HSE06+BSE gives lithium silver scandium sulfide (LiAgSc₂S₄) (I4̄, no. 82) a binding energy of the lowest direct exciton of 0.527 eV, an energy of the lowest bright exciton of 2.996 eV and a refractive index at 589 nm with excitons of 2.573. HSE06 + SOC gives holes in AlNb₃(PO₄)₆ (R3, no. 146) (remark: The holes are so heavy that they may hop rather than move in bands, which the calculation assumes) a Seebeck coefficient at 900 K (doping 1e+18 per cm³) of 819 μV/K, a Seebeck coefficient at 900 K (doping 1e+19 per cm³) of 621 μV/K, a Seebeck coefficient at 900 K (doping 1e+20 per cm³) of 422 μV/K and a Seebeck coefficient at 900 K (doping 1e+21 per cm³) of 222 μV/K. r2SCAN+rVV10 gives K2BaHgSb2 (Pmc21) an electron mass (along a) of 0.067 m_e, an electron mass (along c) of 0.11 m_e and an electron mass (along b) of 0.17 m_e. r2SCAN predicts that Y5RhZn4 (P4/mmm) (remark: metallic, and in good metals electrons carry most of the heat) has a bulk over shear modulus of 2.03, a longitudinal sound speed of 4.44 km/s, a transverse sound speed of 2.42 km/s, a mean sound speed of 2.70 km/s, a Debye temperature of 287 K and a minimum lattice thermal conductivity of 0.66 W/(m K). r2SCAN gives a complex of C replacing O and Y replacing Hf in m-HfO₂ (remark: C_O–Y_Hf(+5) has rearranged away from the named sites; C_O–Y_Hf(+5) may not be converged) a transition level above valence band (+5/+3) of 1.46 eV. PET-MAD-S 1.6 (machine-learned potential) predicts that zinc titanium nitride (ZnTiN₂) (I4̄2d, no. 122) has a lowest optical phonon at the zone centre (negative if imaginary) of 166.3 cm⁻¹. HSE06 predicts that KSnSb (P3m1) has a theoretical band gap of 0.76 eV. When KSnSb (P63mc) is measured, the band gap is 0.54 eV (powder, diffuse reflectance). HISS gives the Zr-Cr-Ti compound Zr₂CrTi₃ (P6₃/mmc, no. 194) a density of states within about 0.4 eV of the Fermi level of 0.782 states/eV per atom.